DFT results

Within HSEsol, monoclinic In₂₃CuSb₈S₄₈ in Pm, no. 6 is found to have a formation energy of -0.53 eV/atom.

The Oᵢ defect in rhombohedral ZrBaO₃ in R-3c, no. 167 was studied in HSE (remark: further charges may be stable), where its transition level above valence band (0/-2) equals 2.63 eV and its transition level below conduction band (0/-2) equals 2.07 eV.

Within r²SCAN+U, CoO2 in C2/m is found to have a mean Bader basin volume (Co) of 6.6 Å³ and a mean Bader basin volume (O) of 10.1 Å³.

pyrite-type RhO₂ was studied in r²SCAN, where its site moments (Rh) equals 0.34 μB and its site moments (O) equals 0.19 μB.

Within r²SCAN+U, tetragonal Zn₃CuRb₄F₁₂ in I4/mmm, no. 139 is found to have a magnetisation of 0.042 T.

tetragonal In₆RhBa in P4/mmm, no. 123 was studied in r²SCAN, where its computed band gap equals 0.00 eV.

Within HSE, orthorhombic ZnSrOS in Cmcm, no. 63 is found to have a formation energy of -1.89 eV/atom.

Within MACE-MPA-0+D3(BJ) (machine-learned potential), orthorhombic PInO₃ in Cmc2₁, no. 36 is found to have an elastic Debye temperature of 395.2 K.

Within r²SCAN, rhombohedral Cu₂BaLi₂P₂ in R-3m, no. 166 is found to have a unscreened plasma energy of free electrons of 2.31 eV, a least unscreened plasma energy over polarisations of 1.84 eV, a lowest plasmon of 0.78 eV, a width of clear window above plasmon of 0.36 eV, a sunlight absorbed by an opaque piece of 67 % and a daylight through a 10 nm film of 45 %.

Within HSE06 + SOC, negative charge carriers (e⁻) in rhombohedral ZrPbO₃ in R-3, no. 148 is found to have a highest power factor over relaxation time (300 K) of 25 ×10¹⁰ W/(m K² s), a highest power factor over relaxation time (600 K) of 45 ×10¹⁰ W/(m K² s) and a highest power factor over relaxation time (900 K) of 52 ×10¹⁰ W/(m K² s).

tetragonal Mn₂K₃RbF₁₂ in P-4m2, no. 115 was studied in r²SCAN+U, where its mean electron effective mass equals 5.90 m_e.

monoclinic CoZnSi₂O₆ in C2/c, no. 15 was studied in r²SCAN+U, where its shear modulus equals 58 GPa and its Young's modulus equals 147 GPa.

tetragonal Sn₄PbBa₃O₁₂ in P4mm, no. 99 was studied in r²SCAN, where its formation energy equals -2.23 eV/atom.

monoclinic Mg₂Ge₃O₈ in C2/m, no. 12 was studied in HSE, where its net magnetic moment equals 0.00 μB/atom.

trigonal HgCdBeSe₃ in P3m1, no. 156 (+0.5% biaxial strain in the (0001) plane) was studied in ωB97X, where its computed band gap equals 5.60 eV.

Within r²SCAN+rVV10, trigonal Ga₂AgCsCl₈ in P-3, no. 147 is found to have a mean electron effective mass of 0.49 m_e.

Hole transport in hexagonal GaScO₃ in P6₃/mmc, no. 194 was studied in HSE06 + SOC, where its highest power factor over relaxation time (300 K) equals 12 ×10¹⁰ W/(m K² s), its highest power factor over relaxation time (600 K) equals 48 ×10¹⁰ W/(m K² s) and its highest power factor over relaxation time (900 K) equals 71 ×10¹⁰ W/(m K² s).

tetragonal Ga₂CuHf in P4/mmm, no. 123 was studied in r²SCAN, where its unscreened plasma energy of free electrons equals 5.44 eV, its least unscreened plasma energy over polarisations equals 5.21 eV, its lowest plasmon equals 14.78 eV, its sunlight absorbed by an opaque piece equals 44 %, its daylight through a 10 nm film equals 20 % and its width of hyperbolic range equals 0.00 eV.

The As_S defect in orthorhombic AuKS₅ in Ibam, no. 72 (site 16k at 0.21 0.18 0.11) was studied in r²SCAN with HSE06 band edges, where its transition level above valence band (+1/0) equals 0.78 eV, its transition level below conduction band (+1/0) equals 1.84 eV, its transition level above valence band (0/-1) equals 1.64 eV and its transition level below conduction band (0/-1) equals 0.97 eV.

Within DD-r²SCANH with spin-orbit coupling, orthorhombic SbSBr in Pnma, no. 62 (on the r2SCAN+rVV10 structure) is found to have a computed band gap of 2.55 eV. Measurements on it find an optical gap of 2.2 eV (approximate, light absorption).

monoclinic CaMgRa₂Se₄ in P2/m, no. 10 was studied in r²SCAN (remark: without LO-TO splitting), where its highest zone-center phonon frequency equals 213 cm-1.

Within PET-OMat-S (machine-learned potential), TiCr2RuC2 in P63/mmc is found to have a bulk modulus of 261 GPa.

triclinic Ga₈CdMg₁₅P₈N₃₂ in P1, no. 1 was studied in r²SCANh, where its net magnetic moment equals 0.00 μB/atom.

Within r²SCAN, orthorhombic In₂Zn₂Ca₃ in Cmmm, no. 65 is found to have an interband ε2 (3 eV) of 7.5 and an interband ε2 (5 eV) of 3.9.

Within r²SCAN+rVV10, orthorhombic Hg₄SeS₃ in Pmn2₁, no. 31 is found to have a bulk over shear modulus of 4.45, a longitudinal sound speed of 3.09 km/s, a transverse sound speed of 1.29 km/s, a mean sound speed of 1.45 km/s, a Debye temperature of 145 K and a minimum lattice thermal conductivity of 0.36 W/(m K).

Within r²SCAN, orthorhombic Zn₃CuSr in Cmcm, no. 63 (remark: metallic, and in good metals electrons carry most of the heat) is found to have a bulk over shear modulus of 3.16, a longitudinal sound speed of 3.76 km/s, a transverse sound speed of 1.78 km/s, a mean sound speed of 2.00 km/s, a Debye temperature of 221 K and a minimum lattice thermal conductivity of 0.56 W/(m K).

Within vdW-DF-cx, MgBe2N2 in P-3m1 is found to have a volume of 7.7 Å³/atom. In experiments on it, the volume is 7.70 Å³/atom (diffraction).

Within r²SCAN, monoclinic Pt₂LaGeSb in P2₁/m, no. 11 is found to have an electrons per atom (filled shells, Sb 5p) of 3.4 and a band centre from the Fermi level (filled shells, Sb 5p) of -4.09 eV.

Within r²SCAN, NdMn2SnSi in I4mm is found to have a bulk modulus of 77 GPa.

triclinic NiZnAg₂F₆ in P-1, no. 2 was studied in r²SCAN+U, where its field gradient Vzz (Ag) equals -3.75 ×10²¹ V/m², its field gradient's asymmetry (Ag) equals 0.29, its field gradient Vzz (Zn) equals 0.49 ×10²¹ V/m², its field gradient's asymmetry (Zn) equals 0.40, its quadrupole coupling size (Zn) equals 1.43 MHz and its highest NQR line (Zn) equals 0.418 MHz.

Within r²SCAN, monoclinic Ca₃N₂ in C2/m, no. 12 (at 300 K) is found to have a median free path (heat carriers) of 6.0 nm, a median speed (heat carriers) of 3.2 km/s and a median lifetime (heat carriers) of 1.9 ps.

monoclinic SnHgPbMgTe₄ in P2/m, no. 10 was studied in GGA-PBEsol, where its formation energy equals -0.35 eV/atom.